Li₂CrTc₃O₈ (space group R3m, No. 160) / r²SCAN+U / volume: 10.3 Å³ per atom
L12 PtPd₃ (space group Pm3̄m, No. 221), -2% biaxial strain in the (001) plane / hybrid DFT (HSE06) / volume: 14.8 Å³ per atom
Li₂Pb₂US₆ (space group C2/m, No. 12) / r²SCAN+rVV10 / volume: 24.2 Å³ per atom
CuZn2GaTe4 (space group I-42m) / r²SCAN+rVV10 / volume: 27.5 Å³ per atom
AgCuHgZnBr₆ (space group C2, No. 5) / r²SCAN+rVV10 / volume: 28.3 Å³ per atom
CaAuSi (space group P6̄m2, No. 187) / DFT (r2SCAN) / volume: 21.8 Å³ per atom
YSc₅Se₃S₃ (space group Cm, No. 8) / PET-OMat-S (machine-learned potential) / volume: 19.8 Å³ per atom
Rb₂CdBr₄ (space group I4/mmm, No. 139) / DFT (r2SCAN) / volume: 37.0 Å³ per atom
ScSbFe₂O₆ (space group R3, No. 146) / PET-OMat-S (machine-learned potential) (remark: not the ground state) / volume: 11.7 Å³ per atom
BaBi₅ (space group C2/m, No. 12) / vdW-DF3-opt2 / volume: 34.2 Å³ per atom
Pd₅Sb (space group Cmmm, No. 65) / DFT (r2SCAN) / volume: 15.7 Å³ per atom
HgBeZn₂S₂Se₂ (space group P2, No. 3) / PET-MAD-S 1.6 (machine-learned potential) / volume: 21.1 Å³ per atom
C₁₀H₁₀Cl₄N₄Zn (space group C2/c, No. 15) / r²SCAN+rVV10 / volume: 11.9 Å³ per atom
CClF₃ (space group Cmc2₁, No. 36), at 4 GPa / rVV10 / volume: 12.7 Å³ per atom
K₂NaHTe (space group P4/mmm, No. 123) / r²SCAN+rVV10 / volume: 27.1 Å³ per atom
Fe₂Co (space group I4/mmm, No. 139) / DFT (r2SCAN) / volume: 11.5 Å³ per atom
Li₂WO₃(TeO₃) (space group P2₁/c, No. 14) / RPBE / volume: 13.5 Å³ per atom [observed: volume 12.21 Å³/atom (293 K, diffraction)]
YbAsS (space group Pnma, No. 62) / DFT (r2SCAN) / volume: 21.6 Å³ per atom
brownmillerite Sr₂In₂O₅ / r²SCAN+D3(BJ)+SOC / volume: 15.4 Å³ per atom [observed: volume 15.46 Å³/atom (diffraction)]
Pd₆Ga₂B (space group Fm3̄m, No. 225) / DFT (r2SCAN) / volume: 14.2 Å³ per atom
Rb₂SF₆ (space group Fm3̄m, No. 225) / DFT (r2SCAN) / volume: 17.2 Å³ per atom
Ni₄AuIn (space group C2/m, No. 12), at 2.5 GPa / CHGNet 0.3.0 (machine-learned potential) (remark: doubtful: it relaxed to a cell whose proportions differ from the given one's by over 8%) / volume: 13.4 Å³ per atom
TiV₂O₆ (space group Pbcn, No. 60) / r²SCAN+U / volume: 10.0 Å³ per atom
HfZr₂Ni₄Si₄ (space group Immm, No. 71) / DFT (r2SCAN) / volume: 14.1 Å³ per atom